Calculated properties

Formula  Symmetry  System  Functional  Remark  Result  experiment
CaGeF4  Amm2  -  DFT-r2SCAN  -  bulk modulus 67 GPa  -
Nd(OH)2Cl  No. 11  -  DFT-r2SCAN  -  field gradient Vzz (Cl) 2.56 ×10²¹ V/m²; field gradient's asymmetry (Cl) 0.76; quadrupole coupling size (Cl) 5.06 MHz; highest NQR line (Cl) 2.76 MHz  -
La3TiP5  No. 193  -  DFT-r2SCAN  -  bulk modulus 79 GPa  -
BaAg2Al2  I4/mmm  -  DFT-r2SCAN  -  absorption of a small sphere in water (400 to 700 nm) 24 μm²/μm³; absorption of a small sphere in water (700 to 1350 nm) 4.4 μm²/μm³  -
NaInTe2  No. 72  -  DFT-HSE06  -  volume 32.1 Å³ per atom  NaInTe2 (I4/mcm): volume = 31.53 Å³/atom (diffraction)
HfO2  Pca21  interstitial Hf, in the growth that favours it most  r²SCAN with HSE06 band edges  further charges may be stable  formation energy with Fermi level in mid gap 2.54 eV  -
HfCo4As2  No. 136  -  r²SCAN + spin-orbit coupling  -  orbital moments (spins along c, Co) 0.071 μB  -
Ir3Ga  Imm2  -  DFT-r2SCAN  -  theoretical band gap 0.00 eV  -
KLaFeAmO6  No. 216  -  DFT-HSE06  -  theoretical band gap 2.42 eV  -
BaY2Te4  No. 62  gap: HSE06, wavelength: 750, thickness: 500  an independent-particle absorption spectrum (r²SCAN, shifted to HSE06's gap)  -  theoretical height of the onset of absorption above the band gap 0.72 eV; refractive index at 750 nm 2.91; birefringence at 750 nm 0.083  -
GaAlPSb  No. 26  -  DFT-HSE06  -  theoretical smallest direct gap 0.929 eV; hole mass (harmonic mean over directions) 0.244 m_e; shear modulus (Hill average) 41.05 GPa; Young's modulus (Hill average) 102.7 GPa; Poisson's ratio (Hill average) 0.251; Vickers hardness (empirical estimate) 6.198 GPa  -
BaAg2ZnGa  No. 44  -  DFT-r2SCAN  -  quadrupole coupling size (Zn) 6.52 MHz; highest NQR line (Zn) 1.90 MHz; field gradient Vzz (Ga) 3.26 ×10²¹ V/m²; field gradient's asymmetry (Ga) 0.98; quadrupole coupling size (Ga) 13.5 MHz; highest NQR line (Ga) 7.74 MHz  -
BaPd2InAl  No. 129  -  DFT-r2SCAN  -  permittivity at 633 nm (ε1) -13; permittivity at 633 nm (ε2) 12  -
Sr3Ir2In3  No. 12  -  DFT-r2SCAN  -  nearest neighbours (Ir–Ir) 2.56 Å; nearest neighbours (Ir–In) 2.74 Å; nearest neighbours (Sr–Ir) 2.88 Å; nearest neighbours (Sr–In) 3.33 Å  -
ZrC–SiGe (110) interface  -  -  r²SCAN with HSE06 band edges  this method failed its lab check  electron barrier 0.66 eV; hole barrier 0.37 eV  -
Fe4CoNiPd2Al8  No. 139  double counting: fixed, bands: pbesol, kelvin: 600  PBEsol+DMFT at 600 K with a fixed double counting, paramagnetic  -  paramagnet's gap by DMFT 0.0 eV; mass enhancement by DMFT 2.10; electronic heat capacity coefficient γ by DMFT, per formula unit 44.4 mJ/(mol K²); paramagnet's largest lasting local moment along one axis by DMFT 0.97 μB; largest instantaneous local moment along one axis by DMFT 1.88 μB  -
CaPd4ZnSb2  No. 166  -  DFT-r2SCAN  -  unscreened plasma energy of free electrons 4.53 eV; least unscreened plasma energy over polarisations 1.99 eV; lowest plasmon 12.34 eV; plasmonic quality −ε1/ε2 at 633 nm 0.01; sunlight absorbed by an opaque piece 43 %; daylight through a 10 nm film 31 %  -
MnSnNi6  No. 123  (2,2) superlattice  DFT-PBEsol  -  volume 11.6 Å³ per atom  -
AgHg2InTe3Se  Cm  -  DFT-HSE06  -  energy of formation -0.36 eV per atom  -
YMg3Pt12  No. 123  -  DFT-r2SCAN  -  permittivity at 633 nm (ε1) 1.9; permittivity at 633 nm (ε2) 24  -
ScRe2O6  No. 14  (001) slab, O-terminated, with O and Re beneath  DFT-r2SCAN  -  tensile surface stress averaged over directions 0.6 N/m  -
β-Ga2O3  -  fluorine substituting for oxygen next to nitrogen substituting for oxygen  DFT-HSE06  F_O–N_O(+4) may not be converged  binding energy (positive if they attract) (Fermi level at the host's own trapped hole's level) -1.98 eV  -
SrScSi4N7  No. 186  -  DFT-HSE06  -  theoretical least direct gap 4.47 eV; theoretical band gap with spin-orbit coupling 4.34 eV  -
SnCl2  No. 12  neutral vacancy on the tin sublattice (5-fold site), supercell of 27 atoms  DFT-HSE06  -  theoretical widest gap near the Fermi level 2.614 eV; theoretical gap between filled and empty levels 2.614 eV  undoped SnCl2 (Pnma): band gap = 3.9 eV (300 K, diffuse reflectance)
ScZn3GaS6  No. 160  -  DFT-PBEsol  -  energy of formation -1.00 eV per atom  -
K3CuMg2Cl9  No. 12  -  DFT-r2SCAN  -  electron density of states mass 3.6 m_e; effective density of conduction states at 300 K 1.7e+20 per cm³; distance to the next conduction band of its spin 3.74 eV; hole mass 2.8 m_e; hole density of states mass 5.9 m_e; effective density of valence states at 300 K 3.6e+20 per cm³  -
Cs2Au3Bi4  No. 69  -  DFT-r2SCAN  -  shear modulus 5 GPa; Young's modulus 13 GPa  -
LaRh2O6  No. 162  -  DFT-HSE06  -  net moment 0.33 μB per atom  -
Rb2Pt3S4  Fmmm  electrons  HSE06 + spin-orbit coupling  -  highest power factor over relaxation time (300 K) 18 ×10¹⁰ W/(m K² s); highest power factor over relaxation time (600 K) 36 ×10¹⁰ W/(m K² s); highest power factor over relaxation time (900 K) 41 ×10¹⁰ W/(m K² s)  -
H2S·2HF  P1  -  r²SCAN+rVV10  -  nearest neighbours (H–F) 0.95 Å; nearest neighbours (H–S) 1.35 Å  -
Ag2SO4  I-42m  -  DFT-r2SCAN  -  powder d 0.46 pm/V; largest d with pump and harmonic polarised alike 0.62 pm/V; Miller ratio 0.048 pm/V  -
GeSe  No. 166  -  DFT-HSE06  -  theoretical least direct gap 0.45 eV; theoretical band gap with spin-orbit coupling 0.18 eV; theoretical least direct gap with spin-orbit coupling 0.43 eV  GeSe (Pnma): smallest direct gap = 1.15 eV (single crystal, room-temperature absorption), band gap = 1.0 eV (single crystal, optical absorption)